Simulation summary

We ran DFT-r2SCAN on HfOS (111) [P2$_1$3, no. 198] and found that its surface formation energy is 0.90 J m-2.
We ran DFT-r2SCAN on Ag12Cu4SbBr15 [Fmm2] and found that its formation energy from the elements is -0.33 eV/atom.
We ran DFT-r2SCAN on UPtGe (001) [Imm2, no. 44] (top layer half a plane of Pt, then 2 Ge) and found that its electron work function is 4.55 eV.
When Ba2AtBr3 [P-4m2] is calculated with r²SCAN+rVV10, the ΔE$_{hull}$ is 89 meV/atom, the crystal density is 4.90 g/cm^3 and the heat of formation with spin-orbit effects included is -2.267 eV/atom.
We ran DFT-r2SCAN on CaAuAl$_3$ [I4mm, no. 107] and found that its shear modulus is 38.4 GPa, its tensile modulus is 99.2 GPa, its Poisson's ratio is 0.29, its crystal density is 5.24 g/cm^3, its B is 78.7 GPa and its A$_U$ is 0.33.
Measurements on GeO (phase not stated) find a formation enthalpy of -255.2 kJ/mol, or -1.3226 eV/atom (298 K). When GeO [Pca2$_1$, no. 29] is calculated with r²SCAN+rVV10, the formation energy from the elements is -1.26 eV/atom.
When holes in Ag$_3$Rh(PO$_4$)$_2$ [C2/m, no. 12] is calculated with HSE06+SOC, the (PF/τ)_max (300 K) is 10 ×10¹⁰ W/(m K² s), the (PF/τ)_max (600 K) is 23 ×10¹⁰ W/(m K² s) and the (PF/τ)_max (900 K) is 28 ×10¹⁰ W/(m K² s).
When Ge5Pb3C6 [Cm] is calculated with DFT-r2SCAN, the calculated E$_{gap}$ is 0.00 eV.
When Pb$_3$MnBr$_6$Cl$_2$ [C2/m, no. 12] is calculated with DFT-HSE06, the max. abs. magnetic moment per Mn atom (within atomic spheres) is 4.57 μB.
We ran DFT-PBEsol on CuBiO$_2$ [C2/m, no. 12] (remark: without LO-TO splitting) and found that its highest phonon wavenumber at q = 0 (without LO–TO splitting) is 654 1/cm.
We ran DFT-r2SCAN on SrCuAu$_4$Zn$_2$ [R$\bar{3}$m, no. 166] and found that its plasma frequency ω$_p$ is 5.78 eV, its RMS Fermi velocity is 9.34 ×10⁵ m/s, its resistivity–mean free path product (ρλ) is 14.3 ×10⁻¹⁶ Ω m², its ω$_p$,min is 3.09 eV, its ω$_p$,max is 6.73 eV and its ρλ product along the best axis is 10.7 ×10⁻¹⁶ Ω m².
When MgCrF$_4$ [C2/c, no. 15] is calculated with r²SCAN+U, the valence-band effective DOS at 300 K is 1.1e+21 cm⁻³ and the energy offset ΔE to the next same-spin valence band is 0.00 eV.
We ran DFT-r2SCAN on BaGe5 [Imma] and found that its bare intraband plasma frequency ħω_p is 4.94 eV, its smallest principal value of unscreened ħω_p is 1.83 eV, its lowest plasmon frequency is 12.92 eV, its opaque-surface solar absorptance α$_{sol}$ is 41 %, its fraction of daylight transmitted by a 10-nm-thick film is 18 % and its spectral width of the hyperbolic regime is 0.79 eV.
When Ag2In2SeS3 [C2] is calculated with DFT-HSE06, the V/N is 25.6 Å³ per atom.
We ran DFT-r2SCAN on Cu$_3$Si [P6$_3$/mmc, no. 194] and found that its V/N is 11.6 Å³ per atom.
When Co4N (Pm-3m) is measured, the ordered moment is 1.75 μB (film, for Co, 17 K, polarised neutron reflectivity at 0.5 T). When Co$_4$N [Pm$\bar{3}$m, no. 221] (+3% biaxial strain in (111), no Poisson relaxation) is calculated with r²SCAN+SOC, the average DOS within approximately ±0.2 eV of the Fermi level is 0.912 states/eV per atom, the largest on-site spin moment is 2.107 μB and the maximum absolute m$_{orb}$ over all atomic sites is 0.086 μB.
We ran r²SCAN+rVV10 with HSE06 band edges on P63/mcm Hf5Al3N(10-10) on Fddd Sc2Te3(001) (remark: this method failed a lab check: a barrier's change between two metals on one substrate) and found that its Schottky barrier height for electrons is 0.12 eV and its Schottky barrier height for holes is 0.21 eV.
When Al2WN4 [R-3] is calculated with r²SCAN+rVV10, the shear modulus is 62 GPa and the tensile modulus is 166 GPa.
When SrFe$_2$(SO$_3$)$_4$ [P2/m, no. 10] is calculated with r²SCAN+U, the centroid of the Sr-projected phonon DOS is 117 1/cm, the centroid of the Fe-projected phonon DOS is 238 1/cm, the centroid of the S-projected phonon DOS is 498 1/cm and the centroid of the O-projected phonon DOS is 451 1/cm.
When hexagonal Tb(0001) on a hexagonal ZnS(10$\bar{1}$0) [4H polytype] substrate is calculated with r²SCAN+rVV10 (remark: this method failed a lab check: work of separation), the work of separation is 2.31 J m-2.
When Hf3InB [Pm-3m] is calculated with DFT-r2SCAN, the minimum Hf–B interatomic distance is 2.29 Å and the minimum Hf–In interatomic distance is 3.24 Å.
When VO(OH) [Pnma, no. 62] is calculated with DFT-HSE06, the calculated smallest direct gap is 2.43 eV.
We ran DFT-HSE06 on Hf on the La site ($\mathrm{Hf_{La}}$) in a-La$_2$Si$_2$O$_7$ (remark: this method failed its lab check; a learned potential made the glass) and found that its site-to-site spread (1σ) of the (+1/0) transition level above the valence band maximum is 0.42 eV, its site-to-site spread (1σ) of the (0/-1) transition level above the valence band maximum is 0.44 eV and its site-to-site spread (1σ) of the (+1/-1) transition level above the valence band maximum is 0.24 eV.
We ran DFT-r2SCAN on Au8Sn2Ge [C2/m] and found that its absorption cross section per particle volume (C$_{abs}$/V) for a small sphere immersed in water, 400 to 700 nm is 17 μm²/μm³ and its absorption cross section per particle volume (C$_{abs}$/V) for a small sphere immersed in water, 700 to 1350 nm is 2.8 μm²/μm³.
We ran r²SCAN+U+rVV10 on WICl$_3$ [C2/c, no. 15] and found that its energy offset ΔE to the next same-spin valence band is 0.13 eV.
When the (011) surface of Mn3FeGe2 [Ibam] (slab: large) is calculated with DFT-r2SCAN, the H adsorption energy (r2SCAN) is -0.693 eV, the CO adsorption energy (r2SCAN) is -1.51 eV and the r2SCAN adsorption energy of H relative to that of CO is 0.81 eV.
We ran r²SCAN+rVV10 on ordered CdTe$_{0.875}$Se$_{0.125}$ (210) [F$\bar{4}$3m, no. 216] (top layer 2 Cd (out of 3 Cd), then Te$_3$Se, from the bulk band edges) and found that its surface electron affinity is 4.67 eV.
When C$_{10}$H$_2$F$_6$ [P2$_1$/c, no. 14] is calculated with r²SCAN+rVV10, the average Bader charge of C is 0.37 e, the average Bader charge of H is 0.15 e and the average Bader charge of F is -0.67 e.
We ran DFT-r2SCAN on MgZrGa2 [P4/mmm] and found that its ρ × λ (worst axis) is 15.7 ×10⁻¹⁶ Ω m².
When K3BaI4 [P63/mmc] is calculated with r²SCAN+rVV10, the modulus of the Ba atomic spin moment with SO coupling is 0.24 μB and the net spin moment with SOC is 1.00 μB per formula unit.
When Nb$_2$CAs MAX phase [P6$_3$/mmc, no. 194] is calculated with AM05, the orientation-averaged shear modulus G is 129 GPa, the effective isotropic Young modulus Y is 324 GPa, the ν (polycrystalline) is 0.259, the c$_{11}$ is 355 GPa, the c$_{12}$ is 116 GPa and the c$_{13}$ is 183 GPa.
When Sr$_3$Au$_2$As$_4$ [C2/m, no. 12] is calculated with r²SCAN+rVV10, the C11 is 84.4 GPa, the C12 is 39.6 GPa, the C13 is 31.9 GPa, the C22 is 150 GPa, the C23 is 35.1 GPa and the C33 is 89.5 GPa.